crystal, symmetry, system, theory, remark, result, experimental value
I-42d ZnSnSb2(110) on F-43m CdSe(110), -, -, r²SCAN+rVV10 with HSE06 band edges, not checked against measurements, VBM of ZnSnSb2 relative to CdSe 1.41 eV; CBM of ZnSnSb2 relative to CdSe 0.38 eV, -
tetragonal La2Pd3AuAl4, "P-4m2, No. 115", -, r2SCAN, "metallic, and in good metals electrons carry most of the heat", B/G ratio 5.02; longitudinal speed of sound 4.18 km s⁻¹; transverse elastic wave velocity vt 1.66 km s⁻¹; average acoustic velocity 1.88 km s⁻¹; Debye characteristic temperature 206 K; glass limit of κ_lat 0.57 W/m-K, -
hexagonal Sc5Mg4, "P63/mcm, No. 193", -, r2SCAN, -, imaginary part of the interband dielectric function at 3 eV 9.1; imaginary part of the interband dielectric function at 5 eV 7.4, -
monoclinic HfVS2Se2, "C2/m, No. 12", "2D sheet, 1 monolayer", PBEsol, doubtful: it includes the strain energy of another functional's geometry, E_f -1.1 eV atom⁻¹, -
tetragonal CoGeTeO6, "P42nm, No. 102", -, r2SCAN, -, K0 209 GPa, -
monoclinic Bi4MnS7, "C2/m, No. 12", "(31-1)-oriented surface, outermost layer S, subsurface Bi", r2SCAN, -, height of occupied surface states above the valence-band maximum (VBM) 0.19 eV; tensile surface stress τ averaged over in-plane directions 0.1 N/m, -
Hf4Ru3Cu, Pmmm, -, r2SCAN, -, electric field gradient (EFG) Vzz at copper nuclei -0.86 ×10²¹ V/m²; asymmetry parameter η of the Cu EFG tensor 0.11; unsigned quadrupole coupling constant (QCC) of Cu 4.57 MHz; maximum copper nuclear quadrupole resonance (NQR) frequency 2.29 MHz, -
Rb2Pu(BO3)2, R-3m, -, HSE06, -, calculated bandgap 2.8 eV, -
TiAu2, I4/mmm, +2.4% biaxial strain in the (100) plane, HSE06, -, calculated bandgap 0.0 eV, -
"I-42d ZnGeAs2(101) on I-42d MgSiAs2(101), fit 2", -, -, r²SCAN+rVV10 with HSE06 band edges, not checked against measurements, VBM of ZnGeAs2 relative to MgSiAs2 0.69 eV; CBM of ZnGeAs2 relative to MgSiAs2 -0.04 eV, -
tetragonal Zr4NiCu, "P4/mmm, No. 123", -, MACE-MPA-0 (machine-learned potential), -, lowest zone-centre optic mode frequency (negative when imaginary) 74.79 cm^-1, -
Zr3NiPd3As4, Pm, -, r2SCAN, -, orbital-resolved DOS at EF for Zr 4d (eV⁻¹ per Zr atom) 0.18; orbital-resolved DOS at EF for Ni 3d (eV⁻¹ per Ni atom) 0.13; orbital-resolved DOS at EF for Pd 4d (eV⁻¹ per Pd atom) 0.068; orbital-resolved DOS at EF for As 4s (eV⁻¹ per As atom) 0.003; orbital-resolved DOS at EF for As 4p (eV⁻¹ per As atom) 0.066, -
RbU(BO3)2, R-3, -, r²SCAN+U, -, electron effective mass m* 2.20 m_0, -
MgZn4O5, P3m1, -, r2SCAN, -, calculated bandgap 1.5 eV, "Mg0.2Zn0.8O (wurtzite, P63mc): band gap = 3.58 eV (film, 300 K, UV-Vis transmittance and reflectance)"
rhombohedral In3Se4, "R-3m, No. 166", -, r²SCAN+rVV10, -, E_f -0.7 eV atom⁻¹, -
tetragonal Cu5Au2Ga, "I4/mmm, No. 139", -, r2SCAN, -, imaginary part of the interband dielectric function at 3 eV 7.5; imaginary part of the interband dielectric function at 5 eV 5.6, -
Ga2AlPSb2, P3m1, -1.5% uniaxial strain along [1-100], r²SCAN+SOC, -, mean density of states in a window of roughly ±0.2 eV centred on EF 0.022 states/eV per atom, -
tetragonal Mg2AuGa8, "P4/mmm, No. 123", -, r2SCAN, -, worst-axis ρ0λ 11.3 ×10⁻¹⁶ Ω m², -
Al7PSb6, I-4m2, -, PET-OMAD-S (machine-learned potential), -, "lowest zone-centre optic mode frequency (negative when imaginary) 42.77 cm^-1; mean phonon thermal conductivity κph at a temperature of 300 K 20.62 W/m-K; κL perpendicular to c at 300 K 23.92 W/m-K; isotopically pure lattice thermal conductivity κ_pure at 300 K, averaged over x, y and z 20.91 W/m-K", -
tetragonal BaLa2CdO5, "I4/mcm, No. 140", -, HSE06, -, calculated bandgap 4.3 eV, -
C14 ScRu2, -, "(10-11)-oriented surface, outermost layer a half-occupied layer of Ru, subsurface ScRu", r2SCAN, -, perpendicular relaxation of the outermost ruthenium atoms away from the slab's central plane -0.25 Å, -
monoclinic La2PdS3, "C2/c, No. 15", electron carriers, r²SCAN with spin–orbit coupling, -, "S (900 K, doping 1e+18 cm⁻³) -526 uV/K; S (900 K, doping 1e+19 cm⁻³) -331 uV/K; S (900 K, doping 1e+20 cm⁻³) -158 uV/K; S (900 K, doping 1e+21 cm⁻³) -77 uV/K", -
monoclinic In5Np2Cl12, "C2/m, No. 12", -, r²SCAN+U, -, magnetisation μ0M 0.15 T, -
orthorhombic SrLaPt2, "Amm2, No. 38", -, r2SCAN, -, worst-axis ρ0λ 21.1 ×10⁻¹⁶ Ω m², -